Computed values

Task: estimate the r2SCAN result for manganese hexacyanoosmate(II) (space group P-31m, no. 162).
Answer: calculated band gap Eg 2.9 eV

Task: estimate the revTPSS result for zinc-blende cadmium sulfide (space group F-43m, no. 216) ((001) in-plane biaxial strain of -3.6%).
Answer: hole effective mass (harmonic mean over directions) 0.300 m0, strain energy 9.779 meV/atom and average in-plane stress (tensile positive) -1.666 GPa
When unstrained CdS (wurtzite, P63mc) is measured, the hole mass is 0.8 m_e.

Task: estimate the LDA result for sodium niobate (space group Pm-3m, no. 221) (compare: structure).
Answer: V_LDA 12.00 Å3/atom and E_form calculated within the LDA -2.774 eV per atom
In experiments on NaNbO3 (Pm-3m), the volume is 12.24 Å³/atom (diffraction). In experiments on NaNbO3 (Pbcm), the formation enthalpy is -1315.9 kJ/mol (298 K).

Q: What does HSE06 give for defect chalcopyrite cadmium gallium selenide (space group I-4, no. 82)?
A: The calculated band gap Eg is 2.4 eV.
In the lab, CdGa2Se4 (I-4) shows a band gap of 2.43 eV.

Q: What does r2SCAN give for potassium plumbate (space group Cmc2_1, no. 36)?
A: The calculated density is 4.97 g/cc, the decomposition energy (negative if stable) is 29 meV/atom and the energy of cohesion is 3.55 eV per atom.

Q: What does r2SCAN give for gamma-CuTi (space group P4/nmm, no. 129)?
A: The DOS near EF (about ±0.2 eV) is 0.582 states/eV per atom and the mean carrier speed at the Fermi energy is 3.896 10⁵ m/s.

Task: estimate the SevenNet-0 (machine-learned potential) result for Ag3AlSnZn3 (space group Pm, no. 6).
Answer: minimum optical phonon frequency ω_min at the Γ point (imaginary modes negative) 35.67 cm^-1

Q: What does r2SCAN give for spinel CdSe4Y2?
A: The calculated density is 4.98 g/cc, the decomposition energy (negative if stable) is 4 meV/atom and the energy of cohesion is 4.56 eV per atom.

Task: estimate the an optimally tuned hybrid (PBE-based, with a spin-orbit correction) result for lithium monoarsenide (space group P2_1/c, no. 14).
Answer: calculated difference between the minimum direct gap and the fundamental gap with the optimally tuned hybrid functional 0.26 eV

Q: What does r2SCAN give for BiCs2F6Li (space group Fm-3m, no. 225)?
A: The shear elastic modulus is 13 GPa and the modulus of elasticity is 36 GPa.

Task: estimate the r2SCAN result for germanium dioxide (space group I4_1/amd, no. 141).
Answer: calculated density 5.60 g/cc, decomposition energy (negative if stable) 83 meV/atom and energy of cohesion 4.92 eV per atom
Experimentally, GeO2 (rutile, P42/mnm) has a density of 6.277 g/cm³ and a cohesive energy of 4.928 eV per atom.

Q: What does GW (G0W0@PBEsol) give for gallium phosphide ((001) in-plane biaxial strain of +0.5%)?
A: The calculated smallest direct gap is 2.657 eV.
In experiments on unstrained GaP (F-43m), the smallest direct gap is 2.9 eV (300 K).